Calculated properties

V-Al compound V$_3$Al (space group P4/mmm), -1.6% (100) biaxial strain; MACE-MPA-0 (machine-learned potential) (remark: without LO-TO splitting); top zone-centre optical mode 297 cm⁻¹
Ta-Pt-Al compound TaPtAl (space group F$\bar{4}$3m); r2SCAN (remark: without LO-TO splitting); top zone-centre optical mode 290 cm⁻¹
Sr2CuAl (space group R3m); MACE-MPA-0 (machine-learned potential) (remark: without LO-TO splitting); top zone-centre optical mode 228 cm⁻¹
Zr-Ni-Cu-Al compound ZrNiCuAl (space group F$\bar{4}$3m), +0.75% (001) biaxial strain; EAM (force field) (remark: without LO-TO splitting); top zone-centre optical mode 247 cm⁻¹
CsRbSn2O3 (space group R-3m), -2.4% biaxial strain in the (10-10) plane; HSE06 (remark: without LO-TO splitting); top zone-centre optical mode 709 cm⁻¹
α-Sr$_2$VO$_4$, (001) in-plane biaxial strain of +3%, no out-of-plane cell relaxation; r2SCAN (remark: without LO-TO splitting); top zone-centre optical mode 511 cm⁻¹; vs measured: unstrained Sr2VO4 (I4/mmm): highest zone-centre phonon = 605 cm⁻¹ (polycrystal, 280 K, Lorentz fit to infrared reflectivity)
Sc-Zr compound Sc$_3$Zr (space group P4/mmm); LDA (remark: without LO-TO splitting); top zone-centre optical mode 191 cm⁻¹
Rb2PbF2Cl2 (space group I4/mmm), on the lattice of Cs2PbF2Cl2; PBEsol (remark: without LO-TO splitting); top zone-centre optical mode 184 cm⁻¹
vanadium gallium germanide V$_4$GaGe (space group P4/mmm), -2% (001) biaxial strain; SevenNet-l3i5 (machine-learned potential) (remark: without LO-TO splitting); top zone-centre optical mode 289 cm⁻¹
In$_3$AsSe$_3$ (space group Cm); r2SCAN+rVV10 (remark: without LO-TO splitting); top zone-centre optical mode 241 cm⁻¹
InAl$_2$NP$_2$ (space group I$\bar{4}$m2), +2.25% [100]/[001] shear strain; PBEsol (remark: without LO-TO splitting); top zone-centre optical mode 484 cm⁻¹
lead cadmium tin selenide PbCdSnSe$_3$ (space group P3m1); PET-OMAD-S (machine-learned potential) (remark: without LO-TO splitting); top zone-centre optical mode 166 cm⁻¹
Ti6Ir7Al16 (space group Fm-3m); r2SCAN (remark: has imaginary modes; without LO-TO splitting); top zone-centre optical mode 413 cm⁻¹
Ba$_3$YPtRuO$_9$ (space group C2/m); r2SCAN (remark: without LO-TO splitting); top zone-centre optical mode 803 cm⁻¹
Mo6Ni6C (space group Fd-3m); r2SCAN (remark: without LO-TO splitting); top zone-centre optical mode 568 cm⁻¹
chromium monosulfide (CrS) (space group P6$_3$/mmc), with the lattice vectors of CrSe; MACE-MPA-0 (machine-learned potential) (remark: without LO-TO splitting); top zone-centre optical mode 216 cm⁻¹
TiAl (space group Pm-3m), on the lattice of FeAl; PBEsol (remark: without LO-TO splitting); top zone-centre optical mode 483 cm⁻¹
B2 NiAl (space group Pm-3m); optB88-vdW (remark: without LO-TO splitting); top zone-centre optical mode 278 cm⁻¹
HfPtSSe$_3$ (space group P3m1), +4.5% (0001) biaxial strain; rVV10 (remark: without LO-TO splitting); top zone-centre optical mode 255 cm⁻¹
strontium calcium bismuth selenide Sr$_2$Ca$_2$Bi$_2$Se (space group I4/mmm); r2SCAN+rVV10 (remark: without LO-TO splitting); top zone-centre optical mode 352 cm⁻¹
Rb$_2$(N$_3$)I (space group P4/mbm); r2SCAN+rVV10 (remark: without LO-TO splitting); top zone-centre optical mode 2106 cm⁻¹
ScZrRuCo (space group P4mm), -1.2% biaxial strain in the (100) plane; PET-OMat-S (machine-learned potential) (remark: without LO-TO splitting); top zone-centre optical mode 307 cm⁻¹
Ta3Cr5 (space group P4/mmm); r2SCAN (remark: without LO-TO splitting); top zone-centre optical mode 351 cm⁻¹
TiPN3 (space group C2/c); r2SCAN (remark: has imaginary modes; without LO-TO splitting); top zone-centre optical mode 1022 cm⁻¹
calcium yttrium scandium sulfide Ca$_4$YScS$_6$ (space group C2/m), with the lattice vectors of Ca$_4$YScSe$_6$; r2SCAN (remark: without LO-TO splitting); top zone-centre optical mode 247 cm⁻¹
TaNb2 (space group Cmmm); SevenNet-l3i5 (machine-learned potential) (remark: without LO-TO splitting); top zone-centre optical mode 190 cm⁻¹
Bi$_2$OSe$_2$ (space group C2/m); rVV10 (remark: without LO-TO splitting); top zone-centre optical mode 506 cm⁻¹
Ba2Ga3Si (space group P6/mmm); HSE06 (remark: without LO-TO splitting); top zone-centre optical mode 320 cm⁻¹
Ba3CrTa2O9 (space group C2/m); r2SCAN+U (remark: without LO-TO splitting); top zone-centre optical mode 816 cm⁻¹
HoSF (space group P4/nmm); r2SCAN (remark: without LO-TO splitting); top zone-centre optical mode 376 cm⁻¹
Co3AgCu4 (space group Pmm2); SevenNet-l3i5 (machine-learned potential) (remark: without LO-TO splitting); top zone-centre optical mode 274 cm⁻¹
barium magnesium phosphide BaMg$_5$P$_4$ (space group P$\bar{3}$m1), +2.25% uniaxial deformation along [1$\bar{1}$00]; PBEsol (remark: without LO-TO splitting); top zone-centre optical mode 343 cm⁻¹